Computed values

formula & space group & method & remark & E_form [eV atom⁻¹] & expt. \\
\hline
orthorhombic B1 Ba1 Ga1 O4 & Pccn, No. 56 & DFT-r2SCAN & - & -2.68 & - \\
tetragonal VWGe4 (vanadium tungsten germanide) & P4/mmm, No. 123 & r2SCAN+rVV10 & doubtful: it includes the strain energy of another functional's geometry & -0.03 & - \\
tetragonal intermetallic SrZn2Bi2 & I4/mmm, No. 139 & DFT-r2SCAN & - & -0.34 & - \\
CdAl4P4S & R3m & DFT-HSE06 & - & -0.74 & - \\
Pb4Se3Te & P21/m & BLYP & doubtful: it includes the strain energy of another functional's geometry & -0.58 & - \\
tetragonal MgCdTe2 (magnesium cadmium telluride) & I-42d, No. 122 & HSE06+D3 & - & -0.72 & - \\
trigonal O6 Sb2 Tl1 & P-31m, No. 162 & DFT (LDA) & - & -1.47 & - \\
HfV2Pd8 & C2/m & DFT-r2SCAN & - & -0.45 & - \\
tetragonal intermetallic Sr3Mg2Zn & P4/mmm, No. 123 & DFT-r2SCAN & - & -0.08 & - \\
hexagonal Al1 C2 Ge1 Ta4 & P-6m2, No. 187 & DFT-r2SCAN & - & -0.54 & - \\
monoclinic KTlGa2Te3 (potassium thallium gallium telluride) & P2/m, No. 10 & r2SCAN+rVV10 & - & -0.60 & - \\
cubic YbTe (ytterbium telluride) & Fm-3m, No. 225 & r2SCAN+D3 & - & -1.85 & - \\
triclinic C17H50Br & P1, No. 1 & r2SCAN+rVV10 & - & -0.20 & - \\
orthorhombic Sc6Pd5Sb (scandium palladium antimonide) & Cmmm, No. 65 & DFT-r2SCAN & - & -0.89 & - \\
orthorhombic RbAg2Cl3 (rubidium silver chloride) & Immm, No. 71 & r2SCAN+rVV10 & - & -1.20 & - \\
SnHgS2 & P-3m1 & TM & - & -0.37 & - \\
monoclinic MgHfF6 (magnesium hafnium fluoride) & C2/m, No. 12 & WC & - & -3.69 & - \\
tetragonal Cu2 O4 P2 Te2 Y1 & I4/mmm, No. 139 & HSE06+D3(BJ) & doubtful: it includes the strain energy of another functional's geometry & -1.17 & - \\
orthorhombic F4 Fe3 O2 & Cmmm, No. 65 & r2SCAN+U & - & -2.20 & - \\
orthorhombic BaCa2O3 (barium calcium oxide) & Immm, No. 71 & MACE-MPA-0 (machine-learned potential) & - & -2.82 & - \\
rhombohedral Br1 Cl1 Pt2 & R3m, No. 160 & r2SCAN+rVV10 & - & -0.35 & - \\
trigonal HgZn4Te5 (mercury zinc telluride) & P3m1, No. 156 & DFT-PBEsol & - & -0.33 & - \\
monoclinic NiB3 (nickel boride) & P2_1, No. 4 & DFT-r2SCAN & - & -0.04 & - \\
orthorhombic Br2 Ca1 Cl1 Rb1 & Cmcm, No. 63 & PET-MAD-S 1.6 (machine-learned potential) & - & -2.43 & - \\
monoclinic In3 S2 Te2 & C2/m, No. 12 & MACE-MPA-0 (machine-learned potential) & - & -0.38 & - \\
Heusler Co2FeGe & - & revTPSS & - & -0.25 & formation enthalpy = -46.39 kJ/mol (powder, 298 K, high-temperature direct synthesis calorimetry) \\
triclinic ReTe2 (rhenium telluride) & P-1, No. 2 & rev-vdW-DF2 & - & -0.05 & - \\
Mn6GePo4 & P4/nmm & r2SCAN+rVV10 & - & -0.28 & - \\
tetragonal ScPtSi (scandium platinum silicide) & I4_1md, No. 109 & DFT-PBEsol & - & -1.05 & - \\
La2Ba2S3OCl2 & Pm & DFT-r2SCAN & - & -2.57 & - \\
triclinic C30H44N2O4 & P-1, No. 2 & r2SCAN+rVV10 & - & -0.16 & - \\
tetragonal Ba2Ag6As5 (barium silver arsenide) & I4/mmm, No. 139 & BEEF-vdW & doubtful: it includes the strain energy of another functional's geometry & -0.32 & - \\